| crystal | symmetry | method | remark | atomic volume [Å³ per atom] | measured |
|---|---|---|---|---|---|
| Ga4As3Sb | I-42m | PBEsol | - | 24.0 | - |
| La3MgAl | Cmcm, orthorhombic | r2SCAN | - | 31.2 | - |
| Sr3AsP | P3m1, trigonal | r2SCAN | doubtful: it relaxed to a cell whose proportions differ from the given one's by over 8% | 32.7 | - |
| MgY2GeO6 | R-3, rhombohedral | PET-OMat-S (machine-learned potential) | - | 11.4 | - |
| Cu3Al | I4/mmm, tetragonal | MACE-MPA-0 (machine-learned potential) | - | 12.5 | - |
| LiRuGa2 | Fm-3m | PBEsol | - | 13.4 | volume 14.03 Å³/atom (diffraction) |
| Sr2In2Ga | C2/m, monoclinic | r2SCAN | - | 30.3 | - |
| MgCu2-type SrAl2 | Fd-3m, cubic | r2SCAN | - | 23.5 | - |
| Sm2Pt3Ge5 | Ibam | r2SCAN | - | 18.9 | - |
| Ba3Tb2P4S16 | Pbcn, orthorhombic | revPBE+D3 | - | 23.9 | volume 24.74 Å³/atom (293 K, diffraction) |
| Cs3La3PuTe8 | R-3m, rhombohedral | r2SCAN+rVV10 | - | 44.8 | - |
| LiCdNbO4 | Cmcm, orthorhombic | r2SCAN | - | 13.2 | - |